DFT results

GGA-PBEsol run on tetragonal Al3NiRu2 (space group P4/mmm) finished: atomic volume = 13 Å³ per atom
GGA-PBEsol run on tetragonal ZnSr4 (space group I4/mmm) finished: atomic volume = 42 Å³ per atom
r2SCAN meta-GGA run on hexagonal LaSr3 (space group P-6m2) finished: atomic volume = 51 Å³ per atom
PBEsol+D3(BJ) run on tetragonal SnIn2MgAs4 (space group I-42m), at 0.5 GPa finished: atomic volume = 27 Å³ per atom
r2SCAN meta-GGA run on monoclinic Ag5Rh2Ba12 (space group C2/m) finished: atomic volume = 44 Å³ per atom
r2SCAN+U run on rhombohedral SnCr2SrO6 (space group R3) finished: atomic volume = 11 Å³ per atom
r2SCAN meta-GGA run on rhombohedral In7GaAs8F48 (space group R-3) finished: atomic volume = 15 Å³ per atom
r2SCAN meta-GGA run on V3Ga (space group Cmcm) finished: atomic volume = 14 Å³ per atom
r2SCAN meta-GGA run on bromosodalite (Al3Na4Si3O12Br) finished: atomic volume = 15 Å³ per atom [lab value: volume = 15.48 Å³/atom (293 K, diffraction)]
GFN1-xTB (tight binding) run on rhombohedral Pb4SSe2Te (space group R3m), at 1.5 GPa finished: atomic volume = 26 Å³ per atom
MACE-MPA-0 (machine-learned potential) run on PdNi2InSb (space group P3m1) finished: atomic volume = 17 Å³ per atom
r2SCAN meta-GGA run on BaHfSb2 (space group R-3m) finished: atomic volume = 32 Å³ per atom
HSE06+D3 run on tetragonal K2CeP2O8 (space group I4_1/amd) finished: atomic volume = 16 Å³ per atom [lab value: volume = 15.86 Å³/atom (diffraction)]
r2SCAN meta-GGA run on rhombohedral AlHgSbTe (space group R3m) finished: atomic volume = 32 Å³ per atom
PET-MAD-S 1.6 (machine-learned potential) run on orthorhombic Pt3Rb2Te4 (space group Fmmm) finished: atomic volume = 32 Å³ per atom
r2SCAN meta-GGA run on FeSn (space group C2/m) finished: atomic volume = 18 Å³ per atom [lab value: FeSn (P6/mmm): volume = 18.15 Å³/atom (diffraction)]
r2SCAN meta-GGA run on Y1.25La0.75O3 (space group Ia-3), chemically disordered alloy finished: atomic volume = 16 Å³ per atom
r2SCAN+U run on orthorhombic Ti2GeO5 (space group Pbca) finished: atomic volume = 12 Å³ per atom
GGA-PBEsol run on MgHg3SeTe3 (space group R3m), +0.8% biaxial strain in the (0001) plane finished: atomic volume = 33 Å³ per atom
r2SCAN meta-GGA run on cubic NiHfSb (space group F-43m) finished: atomic volume = 19 Å³ per atom
r2SCAN meta-GGA run on tetragonal PdNi11V2Ca2 (space group I4/mmm) finished: atomic volume = 13 Å³ per atom
r2SCAN meta-GGA run on Ca2SeF2 (space group P-3m1) finished: atomic volume = 18 Å³ per atom
r2SCAN meta-GGA run on tetragonal GaKTe2 (space group I4/mcm) finished: atomic volume = 33 Å³ per atom
r2SCAN+D3(BJ) run on cubic AuSr2As (space group Fm-3m) finished: atomic volume = 27 Å³ per atom
MACE-MPA-0 (machine-learned potential) run on CaBi2ZrO6 (space group R3), at 4.5 GPa finished: atomic volume = 15 Å³ per atom
r2SCAN meta-GGA run on AuSbSn (space group F-43m) finished: atomic volume = 26 Å³ per atom
MACE-MPA-0 (machine-learned potential) run on MoNi3Co2 (space group P-6m2) finished: atomic volume = 12 Å³ per atom
GGA-PBEsol run on hexagonal Nb2Mg4S9 (space group P6_3/m) finished: atomic volume = 20 Å³ per atom
SevenNet-0 (machine-learned potential) run on monoclinic Al5Co2Ta (space group P2/m) finished: atomic volume = 14 Å³ per atom
r2SCAN meta-GGA run on rhombohedral In7P2As3Sb2 (space group R3m) finished: atomic volume = 30 Å³ per atom
DFT-LDA run on Mo3S4SeTe (space group Cm), at 4 GPa finished: atomic volume = 18 Å³ per atom
GGA-PBEsol run on tetragonal MoTi7 (space group P4/mmm) finished: atomic volume = 16 Å³ per atom